Computed values

Task: estimate the r2SCAN+rVV10 result for BaPdSb (I41md).
Answer: maximum ρλ over the transport axes 34.7 ×10⁻¹⁶ Ω m²

Task: estimate the r2SCAN+rVV10 result for Tl(10-10) (P63/mmc)/AuSn(10-10) (P63/mmc).
Answer: work per unit area to separate the interface into two free surfaces 1.17 J/m2, shortest interfacial contact distance 3.04 Å and Φ(Tl) − Φ(AuSn) -0.778 eV

Q: What does PBEsol+DMFT give for VFe5Al4 (No. 123)?
A: The highest long-lived on-site d-electron moment in the paramagnetic (PM) phase is 0.585 Bohr magnetons, the largest instantaneous d-shell moment m_inst is 1.790 Bohr magnetons and the effective mass enhancement is 1.661.

Task: estimate the PET-OMat-S (machine-learned potential) result for YZrCo2 (No. 123).
Answer: Hill-averaged shear modulus GH 45.34 GPa, VRH Young's modulus 118.9 GPa, elastic tensor component C11 183.1 GPa, elastic tensor component C12 63.48 GPa, elastic tensor component C13 65.91 GPa and elastic tensor component C33 188.8 GPa

When LiH (Fm-3m) is measured, the shear modulus is 36.5 GPa (polycrystal, 298 K, 7Li isotope, Voigt average of single-crystal constants, ultrasound), the Young's modulus is 78.1 GPa (polycrystal, 298 K, 6Li isotope, ultrasound), the Poisson's ratio is 0.106 (isotropic average of measured elastic constants), the C11 is 67.5 GPa (NaCl type, single crystal, 298 K, 7Li isotope, ultrasonic) and the C12 is 15 GPa (single crystal, ultrasonic).
Task: estimate the DFT (LDA) result for LiH (No. 225).
Answer: shear modulus of a randomly oriented polycrystal 49.2 GPa, Young's modulus of a randomly oriented polycrystal 105 GPa, polycrystalline Poisson's ratio ν 0.0691, elastic tensor component C11 102 GPa, elastic tensor component C12 10.2 GPa and elastic tensor component C13 10.2 GPa

Q: What does DFT (r2SCAN) give for a dilute N solute on S's site in Zr5Pb3S (P63/mcm)?
A: The ΔH_sol at saturation is 0.15 eV and the solute relaxation volume is -8.2 Å³ per solute atom.

Task: estimate the DFT (r2SCAN) result for ScMn2B6 (Immm).
Answer: plasma frequency ωp 2.76 eV, square root of the mean-square Fermi velocity 3.45 ×10⁵ m/s, ρ·λ 23.9 ×10⁻¹⁶ Ω m², lowest plasma frequency ωp 2.40 eV, max. plasma freq. 2.93 eV and electrical resistivity times electron mean free path (ρ·λ) for transport along the best axis 19.6 ×10⁻¹⁶ Ω m²

Q: What does DFT (r2SCAN) give for ordered PtIn0.5Al0.5 (No. 194)?
A: The calculated Eg (with SOC) is 0.00 eV.

Q: What does hybrid DFT (HSE06) give for La2ZrO5 (No. 62)?
A: The calculated bandgap energy is 5.56 eV.

Task: estimate the PET-OMAD-S (machine-learned potential) result for Y2SnS (I41/amd).
Answer: heat of formation -1.41 eV atom⁻¹

Q: What does DFT (r2SCAN) give for BaCu2SiSe3S (No. 1) (remark: signs depend on the cell's orientation)?
A: The nonlinear optical coefficient d11 is -33.0 pm/V, the nonlinear optical coefficient d13 is 13.8 pm/V, the nonlinear optical coefficient d22 is 12.6 pm/V, the nonlinear optical coefficient d12 is -8.42 pm/V, the nonlinear optical coefficient d16 is -3.47 pm/V and the nonlinear optical coefficient d14 is 3.03 pm/V.

Task: estimate the DFT (r2SCAN) result for Ti3Ni4Bi2Sb2 (No. 121) (remark: signs depend on the cell's orientation).
Answer: piezoelectric charge coefficient d14 -7.6 pC/N and piezoelectric charge coefficient d36 -7.4 pC/N

Q: What does r2SCAN shifted to the HSE06 gap give for AgVOF4 (No. 14)?
A: The lowest photon energy with direct absorption coefficient α_dir ≥ 1 μm⁻¹ is 3.32 eV, the calculated onset–gap separation (E_onset − E_gap) is 0.02 eV, the lowest photon energy with direct absorption coefficient α_dir ≥ 10 μm⁻¹ is 3.48 eV, the direct optical absorption coefficient α at λ = 589 nm is 0.00 per μm and the theoretical maximum power conversion efficiency of a 0.5 μm thick solar cell from direct absorption is 2.1 %.

Q: What does DFT (r2SCAN) give for interstitial N in Hf12ZrN7 (No. 148)?
A: The binding energy for single-N insertion is 4.14 eV, the effective volume of one added nitrogen atom is -0.4 Å^3 and the N-induced change in net cell magnetic moment (one atom added) is 0.00 Bohr magnetons.

Q: What does DFT (PBEsol) give for TlLi2BiCl6 (No. 148)?
A: The mean atomic volume is 28.1 Å³ per atom.

Task: estimate the hybrid DFT (HSE06) result for CaMgCl4 (No. 10).
Answer: calculated bandgap energy 6.37 eV

In the lab, Cu on SiC (6H) shows a Schottky barrier for electrons of 1.26 eV ((0001) face, laterally homogeneous, image-force corrected, I/V) and a Schottky barrier for holes of 1.6 eV ((0001) face, p-type, not corrected for image-force lowering, internal photoemission yield).
Task: estimate the r2SCAN with HSE06 band edges result for Cu deposited on 6H-SiC(000-1) (remark: this method failed its lab check).
Answer: Schottky barrier to the conduction band 1.11 eV and Schottky barrier to the valence band 1.80 eV

Q: What does DFT (r2SCAN) give for LiMgInMo3O12 (No. 2)?
A: The valence-band separation Ev1 − Ev2 is 0.04 eV.

Measurements on C4H5N3O5 (P-1) find a = 6.302, b = 6.923, c = 8.233 Å (single crystal, 170 K, single-crystal X-ray diffraction, on the paper's own axes).
Q: What does HSE06+D3 give for C4H5N3O5 (No. 2) (remark: doubtful: two programs disagree under rVV10)?
A: The lattice constant c is 8.281 Å.

Task: estimate the r2SCAN+U result for Cr2Ti5O13 (No. 2).
Answer: elastic tensor component C45 16.8 GPa, elastic tensor component C46 -14.6 GPa and elastic tensor component C56 18.2 GPa

Task: estimate the r2SCAN+D4 result for C7H6N4O (No. 2).
Answer: heat of formation 0.08 eV atom⁻¹

Q: What does hybrid DFT (HSE06) give for Na2InPuTe4 (No. 10)?
A: The calculated bandgap energy is 0.00 eV.

Q: What does DFT (r2SCAN) give for CrRuAl3 (No. 65)?
A: The total magnetic moment per atom is 0.00 μB/atom.

Task: estimate the DFT (r2SCAN) result for Ti6ZnAl2 (C2/m).
Answer: abs(CQ) for Al 3.56 MHz and max. NQR freq. (Al) 1.01 MHz

Task: estimate the DFT (PBEsol) result for PtAl5 (No. 12).
Answer: electron-phonon resistivity at 300 K 11.3 μΩ·cm

Task: estimate the r2SCAN with spin–orbit coupling result for holes in Zn2MoO4(SeO3) (No. 4) (remark: The holes are so heavy that they may hop rather than move in bands, which the calculation assumes).
Answer: thermoelectric power (TEP) at 300 K with doping of 1e+18 per cubic centimetre 720 μV K⁻¹, thermoelectric power (TEP) at 300 K with doping of 1e+19 per cubic centimetre 522 μV K⁻¹, thermoelectric power (TEP) at 300 K with doping of 1e+20 per cubic centimetre 325 μV K⁻¹ and thermoelectric power (TEP) at 300 K with doping of 1e+21 per cubic centimetre 142 μV K⁻¹

Q: What does DFT (r2SCAN) give for Ba3LaTa3O12 (No. 160)?
A: The energy above hull (E_hull) is 42 meV atom⁻¹, the cohesive energy per atom is 6.92 eV atom⁻¹, the mass density is 8.08 g cm⁻³ and the SOC-corrected formation energy is -3.335 eV atom⁻¹.

Q: What does DFT (r2SCAN) give for Eu2Mg3H10 (No. 12)?
A: The hydrostatic pressure coefficient of the energy gap is -29.4 meV/GPa, the calculated change in band gap per unit volumetric strain is 1.37 eV, the calculated volume deformation potential of the minimum direct band gap is 1.37 eV, the volume scaling exponent of the magnetic moment is 0.00 and the inverse volume compressibility is 46.5 GPa.

Task: estimate the r2SCAN+rVV10 result for VO3H (No. 11).
Answer: energy above hull (E_hull) 19 meV atom⁻¹, cohesive energy per atom 5.22 eV atom⁻¹ and mass density 3.20 g cm⁻³

Task: estimate the DFT (r2SCAN) result for Lu(SeO3)Cl (No. 62).
Answer: mean atomic volume 17.8 Å³ per atom

Task: estimate the DFT (r2SCAN) result for Pd3Te (No. 82).
Answer: Fermi-level density of states 0.35 per eV per atom

Task: estimate the DFT (r2SCAN) result for a (001)-oriented surface of Sr3In2Ge (No. 63) (In-terminated, with Sr beneath).
Answer: directionally averaged tensile surface stress 0.0 N/m